formula; space group; case; functional; formation energy [eV/atom]; expt.
InGa5N5As; P3m1; -; PET-OMat-S+D3(BJ) (machine-learned potential); -0.3; -
CuSn2As3; Cc; -; r²SCAN; -0.1; -
Ba6Bi2O11; P1; spin-unpolarized; r²SCAN; -2.3; -
anti-Th3P4-type La4Sb3; -; -; r2SCAN+rVV10; -1.3; formation enthalpy -832.1 kJ/mol, or -1.232 eV/atom (300 K, direct-reaction isoperibol calorimetry)